Formula, Symmetry, System, Functional, Result, experiment
AgAuIn₄, P4/mmm, -, PBEsol, density of states within about 0.4 eV of the Fermi level 0.339 states/eV per atom; highest zone-centre vibration of the computed cell 153.7 cm⁻¹; energy of mixing from AuIn2 and AgIn2 in the Fm-3m structure 0.593 meV/atom, -
BiPtSe, P2₁3, -, vdW-DF-cx, density of states within about 0.4 eV of the Fermi level 0.435 states/eV per atom, -
CrPt₃, P6₃/mmc, -, r2SCAN, density of states within about 0.4 eV of the Fermi level 1.092 states/eV per atom; spin polarisation near the Fermi level 47.18 %; largest spin moment on one atom 3.191 μB, "CrPt3 (Pm-3m): ordered moment 2.88 μB (for Cr, polarized neutron diffraction)"
BaPtZn, P6₃/mmc, -, LDA, density of states within about 0.4 eV of the Fermi level 0.439 states/eV per atom, -
Nb2AlC MAX phase, P63/mmc, -, HSE12s, density of states within about 0.4 eV of the Fermi level 0.299 states/eV per atom, -
Ag₂C, Fm3̄m, -, PBEsol, density of states within about 0.4 eV of the Fermi level 0.534 states/eV per atom; highest zone-centre vibration of the computed cell 239.5 cm⁻¹, -
Ga₂Pd₃SnSr₃, Imm2, -, HSE06, density of states within about 0.4 eV of the Fermi level 0.387 states/eV per atom, -
S₂ScY, P4/mmm, -, HSE06, density of states within about 0.4 eV of the Fermi level 0.395 states/eV per atom, -
Ge₂PdTi₂, P4/mbm, -, r2SCAN, density of states within about 0.4 eV of the Fermi level 0.634 states/eV per atom; shear modulus (Hill average) 79.60 GPa; Young's modulus (Hill average) 203.0 GPa; elastic constant C11 250.8 GPa; elastic constant C12 107.4 GPa; elastic constant C13 111.3 GPa, -
N₅Nb₄, I4/m, "Na_Nb, 25% Na", optB86b-vdW, density of states within about 0.4 eV of the Fermi level 0.204 states/eV per atom, -
Sc3CoGaAl2SnGe, Ima2, -, HSE06, density of states within about 0.4 eV of the Fermi level 0.264 states/eV per atom, -
HfW2C2, C2/m, -, rVV10, density of states within about 0.4 eV of the Fermi level 0.421 states/eV per atom, -